At the r2SCAN meta-GGA level, ScNiSr₂PO₃ [P4/nmm, No. 129] shows a mean atomic volume of 15 Å³/atom. At the r2SCAN meta-GGA level, Li2PbGeS3Se [Cm] (-2% biaxial strain in the (010) plane) shows a total energy per atom referenced to zero strain of 4.118 meV per atom and an average of the two in-plane principal stresses (tension taken as positive) of -1.572 GPa. At the r²SCAN+rVV10 level, Ba₄AsPI₂ [P2/m, No. 10] shows a main component V_zz of the EFG tensor at As of 3.08 ×10²¹ V/m², an As quadrupolar asymmetry parameter η_Q of 0.13, an As quadrupolar coupling magnitude of 23.1 MHz, a highest NQR transition frequency for As of 11.6 MHz, a main component V_zz of the EFG tensor at P of 1.22 ×10²¹ V/m² and a P quadrupolar asymmetry parameter η_Q of 0.14. According to r2SCAN meta-GGA, YMoN3 [Pmc21] has a formation energy per atom of -1.1 eV per atom. At the r2SCAN meta-GGA level, the (110) surface of MgCo3Al2 [P4/mmm] (8.1 Å film) shows a near-Fermi-level density of states (DOS, window half-width ≈ 0.2 eV) of 0.517 states/eV per atom, a near-E_F spin polarization of -30.57 % and a largest local spin magnetic moment μ_spin of 1.471 Bohr magnetons. According to r²SCAN+rVV10, the In(101)/TiSi₂(001) (C49 structure) interface has a work of separation (WoS) of 1.42 J/m^2, a metal–substrate work of adhesion W_a (not exceeding 2σ_metal) of 1.03 J/m^2, a contact angle θ of 0 deg and a film–substrate separation of 2.23 Å. According to r²SCAN+rVV10, TlLi₃F₆ [P31c, No. 159] has a net magnetization of 0.0 Bohr magnetons per atom. At the r²SCAN + SOC level, holes in In2TeSe [P-6m2] (remark: The undoped crystal's own electrons and holes change the coefficient by 10 μV/K or more up to 10¹⁸ per cm³ at 600 K and up to 10¹⁹ at 900 K, and the second set's often at heavier doping and lower temperature too. Those values, of which some even have their sign reversed, hang on the gap, and on giving electrons and holes the same relaxation time. r2SCAN usually makes a gap too narrow. HSE06 gives these bands a gap of 0.59 eV) shows a maximum PF/τ at 300 K of 4.0 ×10¹⁰ W/(m K² s) and a maximum PF/τ at 600 K of 8.8 ×10¹⁰ W/(m K² s). According to r2SCAN meta-GGA, VRhO₄ [Cmcm, No. 63] (calculated at 600 K) has a phonon frequency below which 50% of the heat is carried for a grain size of 100 nm of 101 cm^-1 and a phonon frequency below which 90% of the heat is carried for a grain size of 100 nm of 274 cm^-1. At the PBEsol+DMFT at 600 K with a fixed double counting level, AlGaInMnTi₄ [Pmmm, No. 47] (double counting: fixed, bands: pbesol, kelvin: 600) shows a proportion of states on the magnetic ions at the poorer edge of the DMFT band gap, defined as 0 if the gap is absent or set by a broad band of 0.00 %. According to r²SCAN shifted to the HSE06 gap, AlMgLiH₆ [P321, No. 150] has an index of refraction at 589 nm for light polarized perpendicular to the c-axis of 1.95 and a real part of the refractive index for E ∥ c at 589 nm of 1.92. According to HSE06 hybrid DFT, ZnCuIr₂ [P4mm, No. 99] has a formation energy per atom of -0.1 eV per atom. According to r²SCAN+rVV10, Pb₂S [P3̄, No. 147] has a mean atomic volume of 28 Å³/atom. According to r2SCAN meta-GGA, Al₄AuY [Cmcm, No. 63] has a mean atomic volume of 19 Å³/atom. According to r2SCAN meta-GGA, Zn₃Ta [Pm3̄m, No. 221] has a calculated band gap of 0.0 eV. At the r²SCAN with HSE06 band edges level, the point defect Mg_{Al} in sillimanite (Al₂SiO₅) (4a position with (x, y, z) = (0, 0, 0)) (remark: further charges may be stable) shows a (0/-) thermodynamic transition level above the valence band edge of 2.08 eV and a (0/-) thermodynamic transition level below the conduction band edge of 4.99 eV. According to r2SCAN meta-GGA, Li₅GeP₃ [P2₁/c, No. 14] has an E_above_hull of 19 meV per atom, a cohesive energy of the solid of 3.08 eV per atom and a crystallographic density D_x of 2.32 g/cc. As measured, Li5GeP3 (CaF2 type, Fm-3m) has a density of 2.18 g/cm³ (X-ray density). According to r²SCAN+rVV10 shifted to the HSE06 gap, SnRb₂Te₂Se [P1̄, No. 2] has a zero-frequency electronic refractive index of 2.22, a high-frequency dielectric constant ε_∞ of 4.94, a 589 nm refractive index of 2.45, an optical anisotropy Δn in the long-wavelength limit of 0.272, a birefringence Δn at 589 nm of 0.393 and a direct absorption edge (α = 1 μm⁻¹) of 2.45 eV. According to r2SCAN meta-GGA, the (100) surface of V₂Zr₂C₃ [C2/m, No. 12] (terminated by half a plane of C, with Zr beneath) has an E_vac − E_F of 4.7 eV. At the r²SCAN+U shifted to the HSE06 gap level, Mo₂MnCaO₈ [I4̄m2, No. 119] shows a zero-frequency electronic refractive index of 2.00, a high-frequency dielectric constant ε_∞ of 4.00, a 589 nm refractive index of 2.05, an optical anisotropy Δn in the long-wavelength limit of 0.088, a birefringence Δn at 589 nm of 0.095 and a ν_d of 29. According to r2SCAN meta-GGA, AlAs [P4₂/mnm, No. 136] has a calculated band gap of 1.8 eV. As measured, AlAs (zinc blende, F-43m) has a band gap of 2.1 eV (photoresponse of surface barrier contact). According to r2SCAN meta-GGA, Ir₄Ru₄Co [I4/mmm, No. 139] has a G-modulus of 212 GPa, an elastic modulus (E) of 522 GPa, a Poisson's ratio ν of 0.23, a crystallographic density D_x of 16.8 g/cc, a B of 327 GPa and a universal elastic anisotropy (A_U) of 0.25. According to r2SCAN meta-GGA, the (010) surface of Bi₂Ti [Fddd, No. 70] (Bi-terminated, with Ti₂Bi₂ beneath) has a surface formation energy of 0.7 J/m^2. According to SCAN, HfTi2VO8 [C222] (-0.8% biaxial strain in the (100) plane) has a net magnetization of 0.1 Bohr magnetons per atom.